orthorhombic CaVO3 in Pnma, #62 | r2SCAN+U | magnetic moment 0.0 μ_B/atom
AgTe in Fm-3m, #225 | r2SCAN+rVV10 | magnetic moment 0.0 μ_B/atom
CaTa4C5 in R-3m, #166 | PBEsol | formation enthalpy -0.5 eV atom⁻¹
ordered LiTe0.5S1.5 in P21/c, #14, (010) face, 17.0 Å slab | LDA | surface electron affinity χ 5.5 eV
PaBN in Cmcm, #63 | r2SCAN (remark: with spin-orbit coupling) | formation energy with respect to competing phases 41 meV per atom
β-lead dioxide in P42/mnm, #136, substitutional silicon impurity at the lead site (Si_Pb), 1-in-8 replacement | LDA (remark: doubtful) | substitution energy E_sub -4.4 eV
NbTaCo in Imma, #74 | r2SCAN (remark: doubtful: a missing or small moment may come from starting with too little spin, or none) | lowest Γ-point phonon frequency excluding acoustic modes (imaginary reported as negative) -45.47 cm^-1
Ir3Si on amorphous HfO2 | r2SCAN (remark: a learned potential made the glass; this method failed a lab check: effective work function on HfO₂) | effective workfunction Φ_eff 4.63 eV
Ga2Al4O9 in C2/m, #12 | HSE06 | theoretical Eg 5.4 eV
Y3ScRh4Te4 in P-43m, #215 | HSE06 | excess enthalpy over a mechanical mixture of F-43m ScRhTe and F-43m YRhTe 6.26 meV per atom
V(PO4)Cl in C2/c | r2SCAN+U | effective mass of electrons 3.30 m_e
MgMn5O8 in I-4m2, #119 | r2SCAN+U shifted to the HSE06 gap | long-wavelength limit of the optical refractive index n∞ 2.09 | electronic dielectric constant 4.38 | n at 589 nm 2.18 | long-wavelength birefringence 0.310 | birefringence Δn at 589 nm 0.344 | Abbe no. 13
Ag5InF8 in C2/m, (001) surface, ending in half a plane of Ag over F, from the bulk band edges | HSE06 | surface electron affinity χ 5.2 eV
BiRhSe in P213, #198, Bi–Rh antisite pair, charge: 0 | r2SCAN | antisite pair formation energy (nearby sites) 3.76 eV
lanthanum indate in P63cm, #185 | r2SCAN | volume per atom 16 Å^3/atom [experiment: LaInO3 (Pnma): volume = 13.97 Å³/atom (295 K, diffraction)]
LiYCdCl6 in P-31c, #163 | r2SCAN+rVV10 | formation enthalpy -2.1 eV atom⁻¹